{"compound": "PtCu4Au4", "space_group": "I4/mmm", "method": "DFT (r2SCAN)", "reflectance (λ = 450 nm) [%]": 55, "reflectance (λ = 550 nm) [%]": 63, "reflectance (λ = 633 nm) [%]": 67, "reflectance (λ = 650 nm) [%]": 69}
{"compound": "cubic VReOsGe", "space_group": "F-43m", "method": "DFT (r2SCAN)", "D_calc [g cm⁻³]": 15.10, "energy of cohesion [eV per atom]": 6.18, "electronic DOS g(E_F) [per eV per atom]": 0.277}
{"compound": "amorphous Ge44Se44Te12", "method": "r2SCAN+rVV10", "remark": "a learned potential made the glass", "⟨Z*⟩ of Ge [e]": 2.19, "⟨Z*⟩ of Se [e]": -1.81, "⟨Z*⟩ of Te [e]": -1.40}
{"compound": "MgHfCd2", "space_group": "P4/mmm", "method": "DFT (r2SCAN)", "cell volume per atom [Å³ per atom]": 20.6}
{"compound": "orthorhombic SrPdScSe₃", "space_group": "Cmcm", "method": "DFT (r2SCAN)", "strontium electric field gradient (V_zz) [×10²¹ V/m²]": 0.87, "asymmetry parameter of the electric field gradient at Sr": 0.52, "absolute value of the nuclear quadrupole coupling constant of strontium [MHz]": 6.42, "highest ν_NQR(Sr) [MHz]": 1.05, "scandium electric field gradient (V_zz) [×10²¹ V/m²]": 1.08, "asymmetry parameter of the electric field gradient at Sc": 0.61}
{"compound": "orthorhombic NiIn₂S₄", "space_group": "Imma", "system": "at 300 K", "method": "DFT (r2SCAN)", "frequency ω at which the normalized cumulative κ_L reaches 50% [1/cm]": 38, "frequency ω at which the normalized cumulative κ_L reaches 90% [1/cm]": 98}
{"compound": "orthorhombic BaTm₂S₄", "space_group": "Pnma", "system": "at 300 K", "method": "r2SCAN+rVV10", "a-axis κ_ph within one 100 nm crystallite [W/(m·K)]": 1.8, "phonon thermal conductivity in the b direction inside one 100 nm grain [W/(m·K)]": 3.9, "c-axis lattice thermal conductivity of a single 100 nm grain [W/(m·K)]": 1.8}
{"compound": "SrMg2CrN4", "space_group": "Pmn21", "method": "r2SCAN shifted to the HSE06 gap", "photon energy at which the direct absorption coefficient reaches 1 μm⁻¹ [eV]": 2.99, "theoretical absorption onset energy minus bandgap [eV]": 0.26, "photon energy at which the direct absorption coefficient reaches 10 μm⁻¹ [eV]": 3.07, "coefficient of direct absorption for 589 nm light [per μm]": 0.00, "ideal PCE at 0.5 μm absorber thickness (direct transitions only) [%]": 4.4}
{"compound": "monoclinic InAlS₃", "space_group": "C2/m", "method": "optPBE-vdW", "E_form [eV per atom]": -0.90}
{"compound": "Ni(OH)2", "space_group": "P-3m1", "system": "(01-13) surface, ending in H (out of NiH2) over O, NiH (out of NiH2) and O", "method": "r2SCAN+U+rVV10", "outward relaxation of surface H atoms relative to the slab center [Å]": -0.06}
{"compound": "rhombohedral GeP₂S₆", "space_group": "R3", "method": "r2SCAN with spin–orbit coupling", "remark": "The undoped crystal's own electrons and holes change the coefficient by 10 μV/K or more up to 10¹⁸ per cm³ at 900 K, and the second set's often at heavier doping and lower temperature too. Those values hang on the gap, and on giving electrons and holes the same relaxation time. r2SCAN usually makes a gap too narrow. HSE06 gives these bands a gap of 1.79 eV", "intrinsic S_aa(600 K) [μV/K]": -278, "intrinsic S_aa(900 K) [μV/K]": -97, "S_c (undoped, 600 K) [μV/K]": -682, "S_c (undoped, 900 K) [μV/K]": -441}
{"compound": "BaPdP", "space_group": "P213", "method": "DFT (r2SCAN)", "elastic tensor component C11 [GPa]": 95.3, "elastic tensor component C12 [GPa]": 61.5, "elastic tensor component C44 [GPa]": 35.3}
{"compound": "rhombohedral BaTiO₃", "method": "r2SCANh", "theoretical VBM–CBM gap [eV]": 3.76, "experimental value": "BaTiO3 (P4mm): band gap 3.3 eV (n-type)"}
{"compound": "triclinic C₁₈H₁₀Cl₂", "space_group": "P-1", "system": "at 2 GPa", "method": "r2SCAN+D3(BJ)", "cell volume per atom [Å³ per atom]": 9.3, "experimental value": "C18H10Cl2 (P-1) at ambient pressure: volume 10.80 Å³/atom (293 K, diffraction)"}
{"compound": "hexagonal BaPt₃AuGa", "space_group": "P-6m2", "method": "DFT (r2SCAN)", "electronic density of states N(E_F) with SO coupling [per eV per atom]": 0.34}
{"compound": "Ni2PdB", "space_group": "Cmcm", "method": "DFT (r2SCAN)", "maximum ρλ over the transport axes [×10⁻¹⁶ Ω m²]": 10.2}
{"compound": "orthorhombic V₃O₇", "space_group": "Pmmn", "method": "r2SCAN+U+rVV10", "DOS effective mass m_d* of the conduction band [m0]": 11, "N_C (300 K) [cm⁻³]": 9e+20, "energy offset of the next same-spin conduction band [eV]": 0.00, "absolute energy difference between the majority- and minority-spin conduction band edges [eV]": 0.02, "hole eff. mass [m0]": 8.9, "hole DOS mass m_dh [m0]": 14}
{"compound": "tetragonal LaSeS", "space_group": "P4/nmm", "method": "DFT (r2SCAN)", "reflectance (λ = 450 nm) [%]": 16, "reflectance (λ = 550 nm) [%]": 22, "reflectance (λ = 633 nm) [%]": 60, "reflectance (λ = 650 nm) [%]": 63}
{"compound": "C14H12Cl6Si2", "space_group": "P-1", "system": "+1.5% biaxial strain in the (001) plane", "method": "HSE06+D3", "longest C–neighbour distance in the first coordination sphere [Å]": 1.512}
{"compound": "cubic GaN (100)/B1 NaI (100) heterojunction", "method": "r2SCAN+rVV10 with HSE06 band edges", "valence band discontinuity ΔE_v (positive if higher in GaN) [eV]": 0.27, "conduction band discontinuity ΔE_c (positive if higher in GaN) [eV]": -1.19}
{"compound": "α-Al (100)/cubic TiPtGe (100)", "method": "r2SCAN+rVV10 with HSE06 band edges", "remark": "this method failed a lab check: a barrier's change between two metals on one substrate", "electron barrier height [eV]": 0.92, "hole barrier height [eV]": 0.59}
{"compound": "C6H17Cl2N3O5Pt", "space_group": "P-1", "method": "r2SCAN+rVV10", "E_form [eV per atom]": -0.54}
{"compound": "wurtzite ZnO", "space_group": "P6₃mc", "system": "zinc divacancy (Va_Zn–Va_Zn)", "method": "DFT (r2SCAN)", "metastable (2−/3−) defect level above the top of the valence band [eV]": 0.90}
{"compound": "Sc2ZrN2", "space_group": "Immm", "method": "r2SCAN with the coupling to phonons", "r2SCAN electronic specific heat coefficient γ, including any spin-orbit correction [mJ/(mol K²)]": 8.46}
{"compound": "monoclinic KPbCuCl₄", "space_group": "P2₁/m", "method": "r2SCAN+rVV10", "formation energy relative to the convex hull [meV/atom]": 32, "energy of cohesion [eV per atom]": 3.36, "D_calc [g cm⁻³]": 4.26, "formation energy with SOC [eV per atom]": -1.400}
{"compound": "cubic CdS", "space_group": "F-43m", "system": "conduction electrons", "method": "r2SCAN with spin–orbit coupling", "Seebeck coefficient S at T = 900 K and doping concentration 1e+18 cm⁻³ [μV/K]": -407, "Seebeck coefficient S at T = 900 K and doping concentration 1e+19 cm⁻³ [μV/K]": -218, "Seebeck coefficient S at T = 900 K and doping concentration 1e+20 cm⁻³ [μV/K]": -79}
{"compound": "tetragonal NiAsO₄", "space_group": "I4₁md", "method": "r2SCAN+U", "incompressibility [GPa]": 190}
{"compound": "Cmc21 Ge2ON2(110) on P42/nmc HfO2(100)", "method": "r2SCAN+rVV10", "W_sep [J m⁻²]": 2.06, "shortest nearest-neighbour distance across the interface [Å]": 1.77, "dipole potential step across the interface [eV]": 1.21}
{"compound": "shortite Na₂Ca₂(CO₃)₃", "method": "DFT (r2SCAN)", "incompressibility [GPa]": 68, "experimental value": "bulk modulus 56.6 GPa (single crystal, single-crystal X-ray diffraction to 14 GPa)"}
{"compound": "orthorhombic TlH₂PO₃", "space_group": "Pna2₁", "system": "hole carriers", "method": "r2SCAN with spin–orbit coupling", "maximum PF/τ at 300 K [×10¹⁰ W/(m K² s)]": 10, "maximum PF/τ at 600 K [×10¹⁰ W/(m K² s)]": 19, "maximum PF/τ at 900 K [×10¹⁰ W/(m K² s)]": 23}
{"compound": "orthorhombic Zr(SeO₄)₂", "space_group": "Pnma", "method": "DFT (r2SCAN)", "m_h* along b [m0]": 1.9, "a-axis hole effective mass [m0]": 3.2, "m_h* along c [m0]": 16}
{"compound": "chalcopyrite CuAlTe₂", "system": "Fe at the Cu position (Fe_Cu), 1 in 8", "method": "hybrid DFT (HSE06)", "remark": "doubtful: it includes the strain energy of another functional's geometry", "substitution energy [eV]": 0.56}